Compound; Symmetry; System; Theory; Remark; Result; observed
MnIr2Zn; R-3m, #166; -; MACE-MPA-0 (machine-learned potential); -; ΔH_f -0.2 eV per atom; -
fergusonite LaNbO4; C2/c; +0.8% uniaxial strain along [001]; HSE06 hybrid DFT; -; calculated lowest direct band-gap energy E_dir 5.475 eV; unstrained LaNbO4 (monoclinic fergusonite, C2/c): band gap = 4.35 eV (powder, UV-vis diffuse reflectance)
SiAs4S8; F-43m, #216; -; derived from diffusion Monte Carlo on cohesion (with LDA's fixed nodes) and from the RPA on formation and cohesion (on r2SCAN's orbitals); -; RPA underestimation of the cohesive energy 0.07 eV per atom; -
NbCrC2; R-3m, #166; double counting: fixed, bands: pbesol, kelvin: 600; PBEsol+DMFT at 600 K with a fixed double counting; -; relative DMFT spectral weight of the magnetic ions at the poorer gap edge (taken as 0 for no gap or a gap set by a wide band) 0.00 %; -
Hf2N; Pnnm, #58; -; DFT (PBEsol); -; "density ρ 13.66 g/cc; mean NN distance 2.221 Å; unit cell dimension a 5.168 Å; b-axis length 5.435 Å; unit-cell parameter c 3.213 Å; mean distance d_avg of the 3 nearest atoms from the Hf site 2.226 Å"; -
SrInSbO5; Fddd; no spin; r2SCAN meta-GGA; -; ΔH_f -2.2 eV per atom; -
BaSrAmSbO6; P-1, #2; -; r2SCAN meta-GGA; -; "density of states effective mass for electrons 5.9 mₑ; conduction-band effective DOS at 300 K 3.6e+20 cm⁻³; energy separation to the next conduction band of the same spin 0.00 eV; spin splitting between the conduction band edges 1.52 eV; valence-band hole effective mass 3.7 mₑ; hole DOS mass m_dh 2.2 mₑ"; -
MnIr2Pt; P4/mmm; -; r2SCAN meta-GGA; -; "absorption cross section per unit volume of a small sphere in water from 400 to 700 nm 9.6 μm²/μm³; absorption cross section per unit volume of a small sphere in water from 700 to 1350 nm 2.8 μm²/μm³"; -
AgCuCdSiS4; I-4, #82; nitrogen replacing sulfur; r2SCAN with HSE06 band edges; further charges may be stable; "0–0 transition energy for electron capture starting from charge state 0 1.35 eV; relaxation energy E_rel (electron capture, initial charge 0) 0.23 eV; average phonon energy ⟨ħω⟩ for electron trapping at a defect of charge 0 51 meV; classical electron capture barrier ΔE_b (initial charge 0) 1.33 eV; emission maximum assuming radiative electron capture by a center of charge 0 1.12 eV; PL band width W(300 K) for electron capture by the 0 state 0.30 eV"; -
LaBiSnO6; P-31c, #163; -; r2SCAN meta-GGA; -; "mean on-site force constant Φ_ii of La 138 N/m; mean on-site force constant Φ_ii of Bi 491 N/m; mean on-site force constant Φ_ii of Sn 414 N/m; mean on-site force constant Φ_ii of O 181 N/m"; -
NiPd12Pt3; P4/mmm, #123; -; r2SCAN meta-GGA; -; "abs(m_spin) on Ni (SOC) 1.14 μ_B; abs(m_spin) on Pt (SOC) 0.27 μ_B; total spin moment M_spin with spin–orbit coupling (SOC) 5.20 μB per formula unit"; -
CsSrBi; P4/nmm, #129; -; r2SCAN+rVV10 shifted to the HSE06 gap; -; "calculated onset energy in excess of the band gap E_g 0.38 eV; E_onset (direct absorption, α = 10/μm) 2.19 eV; α at 589 nm (direct transitions only) 5.3 per μm; ideal PCE at 0.5 μm absorber thickness (direct transitions only) 20.3 %"; -
tetragonal Mn2NiGa; I-4m2, #119; -; r2SCAN meta-GGA; -; "d(log moment)/d(log volume) 1.00; K 80.3 GPa"; -
monoclinic HfO2; -; defect pair of scandium replacing hafnium and tungsten replacing hafnium; r2SCAN meta-GGA; -; "trap level E_t − E_v (+/0) 2.46 eV; trap level E_t − E_v (0/−) 3.05 eV; trap level E_t − E_v (−/2−) 4.41 eV"; -
AgZn2GaTe4; I-42m, #121; -; HSE06 hybrid DFT; -; calculated bandgap energy 1.7 eV; -
Y2O2(O2); C2/m; Cl on O's site, site 4i at 0.41 0 0.56, in equilibrium with the phases into which the crystal would decompose; r2SCAN with HSE06 band edges; -; formation energy for E_F in the middle of the band gap 3.41 eV; -
Na2In2S3Se; C2; -; r2SCANh; -; calculated lowest direct band-gap energy E_dir 2.965 eV; NaInS1.5Se0.5 (alloy, R-3m): band gap = 2.89 eV (optical reflectance)
half-Heusler NbRuSb; -; electrons in the conduction band; r2SCAN + SOC; The undoped crystal's own electrons and holes change the coefficient by 10 μV/K or more up to 10¹⁸ per cm³ at 600 K and up to 10¹⁹ at 900 K, and the second set's often at heavier doping and lower temperature too. Those values hang on the gap, and on giving electrons and holes the same relaxation time. HSE06 gives these bands a gap of 1.00 eV; "thermopower S with 1e+18 carriers/cm³ at 300 K -441 μV/K; thermopower S with 1e+19 carriers/cm³ at 300 K -248 μV/K; thermopower S with 1e+20 carriers/cm³ at 300 K -91 μV/K; thermopower S with 1e+21 carriers/cm³ at 300 K -31 μV/K"; -
ordered CdTe0.5Se0.5; P-4m2, #115; temperature: 300, bands: hse06, carriers: electrons, doping: 19; AMSET (r2SCAN's bands fitted to HSE06's, with spin-orbit coupling); -; "electron mobility at 300 K (AMSET) 520 cm²/Vs; AMSET electron mobility along the second-best axis at 300 K 515 cm²/Vs; fraction of electron scattering due to polar phonons in the pure crystal at 300 K 97 %; 1/τ_POP (electrons, pure crystal, 300 K) 29.9 per ps; electron mobility at n = 10¹⁹ cm⁻³ and 300 K (AMSET) 523 cm²/Vs; n-type electrical conductivity from AMSET at a carrier density of 10¹⁹ cm⁻³ and T = 300 K 838 S/cm"; -
TiNbPd; P4/nmm, #129; -; r2SCAN meta-GGA; -; "3d-projected local density of states at the Fermi level per eV per titanium atom 1.22; 4d-projected local density of states at the Fermi level per eV per niobium atom 0.83; 4d-projected local density of states at the Fermi level per eV per palladium atom 0.19"; -
bct Sn; I4/mmm, #139; -; r2SCAN+rVV10; -; "density ρ 7.33 g/cc; energy relative to the most stable decomposition products 176 meV atom⁻¹; cohesive energy 3.24 eV per atom; density of states at the Fermi energy 0.50 per eV per atom"; "Sn (I41/amd): cohesive energy = 301.2 kJ/mol (bulk heat of sublimation); Sn (white tin, I41/amd): density = 7.3 g/cm³ (293 K)"
Cd3TeSe2; Imm2, #44; -; r2SCAN+rVV10; -; "modulus of elasticity in shear 14 GPa; Young's modulus 39 GPa"; -
Hf2ZrPtAu2Al3; Amm2, #38; -; r2SCAN meta-GGA; -; mean imaginary dielectric constant ε₂ due to interband transitions at wavelengths of 800 to 2500 nm 31; -
Na11AgAl4F24; R3, #146; -; r2SCAN meta-GGA; -; net spin moment 0.0 μB/atom; -